We ran r2SCAN+rVV10 on empressite (AgTe) and found that its energy above hull is 8 meV/atom, its cohesive energy is 2.89 eV/atom, its density is 7.55 g/cm³ and its formation energy with spin-orbit coupling is -0.046 eV/atom. Measurements on AgTe (Pnma) find a density of 7.61 g/cm³ (empressite).
We ran HSE06 on AlS (Pnnm) and found that its calculated least direct gap is 2.68 eV and its calculated band gap with spin-orbit coupling is 2.58 eV.
When TlMgPuBr6 (P-31c) is calculated with r2SCAN+U, the energy above hull is 31 meV/atom and the density is 4.87 g/cm³.
We ran r2SCAN+rVV10 on C12H12N6O4 (P-1) and found that its electron mass (at 8° from a) is 1.1 m_e and its electron mass (at 9° from the normal to the ac plane) is 1.9 m_e.
When amorphous Sb34Ge12Se54 is calculated with r2SCAN+rVV10 (remark: a learned potential made the glass; its conductivities tend to be high), the Cahill-Pohl minimum thermal conductivity at 300 K is 0.27 W/(m K), the Cahill-Pohl minimum thermal conductivity at high temperature is 0.28 W/(m K), the longitudinal speed of sound is 2.33 km/s and the transverse speed of sound is 1.25 km/s.
We ran r2SCAN + SOC on holes in LuNbO4 (C2/m) (remark: The holes are so heavy that they may hop rather than move in bands, which the calculation assumes) and found that its highest power factor over relaxation time (300 K) is 11 ×10¹⁰ W/(m K² s), its highest power factor over relaxation time (600 K) is 12 ×10¹⁰ W/(m K² s) and its highest power factor over relaxation time (900 K) is 12 ×10¹⁰ W/(m K² s).
We ran B3LYP on ThOS (P4/nmm) (on the r2SCAN structure) and found that its calculated band gap is 2.6 eV. Measurements on it find a band gap of 2.22 eV (single crystal, single-crystal optical absorption).
When HfRh5Ge (P4/mmm) is calculated with r²SCAN, the mean Bader basin volume (Hf) is 11.8 Å³, the mean Bader basin volume (Rh) is 16.6 Å³ and the mean Bader basin volume (Ge) is 12.0 Å³.
We ran r²SCAN on anatase (TiO2) and found that its calculated least direct gap is 2.87 eV. As measured, it has a smallest direct gap of 3.5 eV (anatase).
When cubic AuZn (100) deposited on hexagonal BaAgP (10-10), fit 2 is calculated with r2SCAN+rVV10, the shortest distance across is 2.53 Å and the interface dipole is 0.629 eV.
When Fm-3m Cs2SnCl6(110) on F-43m CdS(110) is calculated with r2SCAN+rVV10 with HSE06 band edges, the valence offset (film less substrate) is -1.78 eV and the conduction offset (film less substrate) is 0.03 eV.
We ran r²SCAN on CsCl-type YCu and found that its interband ε2 (0.5 eV) is 42, its interband ε2 (0.75 eV) is 47, its interband ε2 (1 eV) is 36, its interband ε2 (1.25 eV) is 13, its interband ε2 (1.5 eV) is 6.9 and its interband ε2 (2 eV) is 5.0.
We ran r²SCAN on Cd4ZnS5 (R3m) and found that its nearest neighbours (Zn–S) is 2.33 Å and its nearest neighbours (Cd–S) is 2.52 Å.
When Hf2Zn3Al (Pmm2) is calculated with r²SCAN, the states at the Fermi level per eV per atom of its element (Hf 5d) is 0.89, the states at the Fermi level per eV per atom of its element (Zn 3d) is 0.017 and the states at the Fermi level per eV per atom of its element (Al 3p) is 0.14.
When 2H-VTe2 (P63/mmc) is calculated with SCAN, the density of states within about 0.2 eV of the Fermi level is 0.263 states/eV per atom, the spin polarisation near the Fermi level is 78.39 % and the largest spin moment on one atom is 1.307 μB.
We ran r2SCAN+rVV10 on La6S5 (C2/m) and found that its colour CIELAB (L*) is 71, its colour CIELAB (a*) is 3, its colour CIELAB (b*) is 26 and its colour CIELAB (C*) is 26.
When MgRhPdAl (F-43m) is calculated with r²SCAN, the interband ε2 (0.5 eV) is 56, the interband ε2 (0.75 eV) is 27, the interband ε2 (1 eV) is 19, the interband ε2 (1.25 eV) is 16, the interband ε2 (1.5 eV) is 15 and the interband ε2 (2 eV) is 13.
We ran r²SCAN on double perovskite Sr2CaIrO6 and found that its electron density of states mass is 1.7 m_e, its effective density of conduction states at 300 K is 5.7e+19 per cm³, its distance to the next conduction band of its spin is 0.31 eV, its hole mass is 3.5 m_e, its hole density of states mass is 4.2 m_e and its effective density of valence states at 300 K is 2.1e+20 per cm³.
We ran r²SCAN on Na6AuF12 (P-1) and found that its distance to the next valence band of its spin is 0.07 eV and its distance to the valence top of the other spin is 0.04 eV.
When the La_Hf-Al_Hf complex in m-HfO2 is calculated with HSE06 (remark: the host may rearrange around Al_Hf–La_Hf(+1); a lower state of Al_Hf–La_Hf(+1) may be missing; the host may rearrange around Al_Hf–La_Hf(0)), the transition level above valence band (+1/0) is 0.28 eV and the transition level below conduction band (+1/0) is 5.41 eV.
When PtCuGa4 (P4/mmm) is calculated with r²SCAN, the density is 8.90 g/cm³, the energy above competing phases is -1 meV/atom, the cohesive energy is 3.85 eV/atom and the states at Fermi level is 0.33 per eV per atom.
When La_Hg in HgGa4P4Se (R3m) is calculated with r2SCAN with HSE06 band edges, the transition level above valence band (+1/-1) is 1.38 eV and the transition level below conduction band (+1/-1) is 0.25 eV.
We ran DD-RSH-CAM on Al_Zn in cubic spinel ZnAl2S4 (remark: further charges may be stable) and found that its transition level above valence band (+1/-1) is 3.76 eV and its transition level below conduction band (+1/-1) is 0.10 eV.
When In2SiS3 (P-1) is calculated with r2SCAN+rVV10, the elastic constant (C45) is -0.5 GPa, the elastic constant (C46) is 1.4 GPa and the elastic constant (C56) is -0.2 GPa.
We ran r²SCAN on LiSr4B3N6 (Im-3m) and found that its volume is 15 Å³/atom. When LiSr4B3N6 (Im-3m) is measured, the volume is 14.80 Å³/atom (diffraction).
When La4AgAu3 (Pmm2) is calculated with r²SCAN, the colour CIELAB (L*) is 81, the colour CIELAB (a*) is 2, the colour CIELAB (b*) is 16 and the colour CIELAB (C*) is 16.
We ran r2SCAN+rVV10 on NpI3Cl (Cmcm) and found that its electron density of states mass is 16 m_e, its effective density of conduction states at 300 K is 1.6e+21 per cm³, its distance to the next conduction band of its spin is 0.00 eV, its hole mass is 2.8 m_e, its hole density of states mass is 4.4 m_e and its effective density of valence states at 300 K is 2.3e+20 per cm³.
We ran r²SCAN on RhAu2Zn8 (C2/m) and found that its states at the Fermi level is 0.30 per eV per atom.
We ran HSE06 on C20H18Cr (P21/c) and found that its calculated least direct gap is 2.28 eV.
We ran r²SCAN on La2Ir3ZnGe4 (P-4m2) and found that its plasma frequency is 3.77 eV, its rms Fermi velocity is 4.32 ×10⁵ m/s, its resistivity times mean free path is 16.0 ×10⁻¹⁶ Ω m², its lowest plasma frequency is 1.90 eV, its highest plasma frequency is 4.41 eV and its resistivity times mean free path along best axis is 12.0 ×10⁻¹⁶ Ω m².
When V_Mg^{0} in RbMgBO3 (P213) (pure-element reservoirs, 24-atom supercell) is calculated with LDA (remark: doubtful: it includes the strain energy of another functional's geometry), the defect formation energy is 8.9 eV.
When Ba3Au4Ge4 (Immm) is calculated with r²SCAN, the plasma frequency is 3.21 eV, the rms Fermi velocity is 4.48 ×10⁵ m/s, the resistivity times mean free path is 22.8 ×10⁻¹⁶ Ω m², the lowest plasma frequency is 2.69 eV, the highest plasma frequency is 3.71 eV and the resistivity times mean free path along best axis is 17.9 ×10⁻¹⁶ Ω m².